{"formula": "ordered Mg0.5Zn0.5Se", "sg": "P3m1, #156", "xc": "r²SCAN", "volume [Å3/atom]": 22}
{"formula": "zirconium tin fluoride ZrSnF6", "sg": "Fm-3m, #225", "xc": "r²SCAN", "remark": "has imaginary modes", "static k value": 15}
{"formula": "silver iron chloride Ag2Fe2Cl7", "sg": "P21, #4", "xc": "r2SCAN+U+rVV10", "distance to the convex hull [meV per atom]": 63, "density ρ [g/cm^3]": 3.63}
{"formula": "Zr4CN", "sg": "Cmmm, #65", "case": "(010)-plane biaxial strain: -2%", "xc": "GGA-PBEsol", "lowest ω_opt(Γ) (< 0 if imaginary) [1/cm]": 44.35}
{"formula": "Sr2Mn2O4Se", "sg": "Pnma", "xc": "r²SCAN", "distance to the convex hull [meV per atom]": 0.0, "cohesion energy [eV/atom]": 5.11, "density ρ [g/cm^3]": 4.64}
{"formula": "intermetallic ThIr2CdBi2", "sg": "P-4m2, #115", "xc": "r2SCAN+rVV10, with independent particles", "248 nm k value of the film": 2.56, "thin-film refractive index (n) at λ = 248 nm": 2.53}
{"formula": "PdZn3", "sg": "I4/mmm", "xc": "r²SCAN", "hyperbolic spectral bandwidth Δ(ħω) [eV]": 0.00, "mean imaginary dielectric constant ε₂ due to interband transitions at wavelengths of 800 to 2500 nm": 17}
{"formula": "intermetallic MnAgAu2", "sg": "Fm-3m, #225", "xc": "r²SCAN", "Fermi-level DOS projected onto Mn 3d orbitals (per eV per Mn atom)": 0.27, "Fermi-level DOS projected onto Ag 4d orbitals (per eV per Ag atom)": 0.038, "Fermi-level DOS projected onto Au 5d orbitals (per eV per Au atom)": 0.050}
{"formula": "BiInS3", "sg": "Ama2", "xc": "r²SCAN", "remark": "signs depend on the cell's orientation", "SHG coefficient d33 [pm/V]": -15.6, "SHG coefficient d32 [pm/V]": -4.66, "SHG coefficient d31 [pm/V]": -1.22}
{"formula": "scandium molybdenum ruthenium boride Sc3Mo3Ru10B4", "sg": "Amm2, #38", "xc": "r²SCAN", "volume [Å3/atom]": 13}
{"formula": "1T-tantalum(IV) telluride", "sg": "P-3m1, #164", "xc": "vdW-DF3-opt2", "total magnetic moment per atom [Bohr magnetons per atom]": 0.0}
{"formula": "La3AgGeS7", "sg": "P63, #173", "case": "mobile holes (h⁺)", "xc": "HSE06 + SOC", "peak relaxation-time-normalized power factor at 300 K [×10¹⁰ W/(m K² s)]": 7.2, "peak relaxation-time-normalized power factor at 600 K [×10¹⁰ W/(m K² s)]": 13, "peak relaxation-time-normalized power factor at 900 K [×10¹⁰ W/(m K² s)]": 15}
{"formula": "C6H6N4", "sg": "P21/c", "xc": "r2SCAN+rVV10", "volume [Å3/atom]": 9, "observed": "volume 10.06 Å³/atom (200 K, diffraction)"}
{"formula": "TiFeIrZn", "sg": "I-4m2", "xc": "r²SCAN", "formation energy [eV/atom]": -0.4}
{"formula": "AgTeSeBr", "sg": "P21/c, #14", "xc": "r2SCAN+rVV10", "distance to the convex hull [meV per atom]": 0.0, "cohesion energy [eV/atom]": 2.71, "density ρ [g/cm^3]": 5.73, "energy of formation including the spin-orbit interaction [eV/atom]": -0.239}
{"formula": "rubidium thallium molybdenum fluoride RbTl2MoF6", "sg": "P21/c, #14", "xc": "r2SCAN+U", "molybdenum electric field gradient (V_zz) [×10²¹ V/m²]": 1.82, "EFG asymmetry parameter η at the Mo site": 0.74, "magnitude of C_Q(Mo) [MHz]": 0.970, "maximum molybdenum nuclear quadrupole resonance (NQR) frequency [MHz]": 0.268}